Simulation summary

At the r2SCAN meta-GGA level, defect chalcopyrite ZnAl2Se4 shows a heat capacity C_v at 50 K of 51.1 J/(mol K), a heat capacity C_v at 100 K of 100.1 J/(mol K), a heat capacity C_v at 200 K of 144.2 J/(mol K), a heat capacity C_v at 298 K of 158.9 J/(mol K), a heat capacity C_v at 600 K of 170.1 J/(mol K) and a heat capacity C_v at 1000 K of 172.9 J/(mol K).
According to r²SCAN+U, monoclinic NiCoP2O7 in C2 has a heat capacity C_v at 50 K of 28 J/(mol K), a heat capacity C_v at 100 K of 75 J/(mol K), a heat capacity C_v at 200 K of 141 J/(mol K), a heat capacity C_v at 298 K of 180 J/(mol K), a heat capacity C_v at 600 K of 238 J/(mol K) and a heat capacity C_v at 1000 K of 258 J/(mol K).
According to PBEsol+DMFT, tetragonal Mg2TiAl in P4/mmm has a Sommerfeld coefficient γ of 7.188 mJ/(mol K²).
When NbSe2 (P63/mmc) is measured, the Sommerfeld coefficient is 19.08 mJ/(mol K²) (from 0.6 to 10 K, by relaxation calorimetry, on a single crystal). According to PBEsol+DMFT, NbSe2 in R-3m has a Sommerfeld coefficient γ of 5.154 mJ/(mol K²).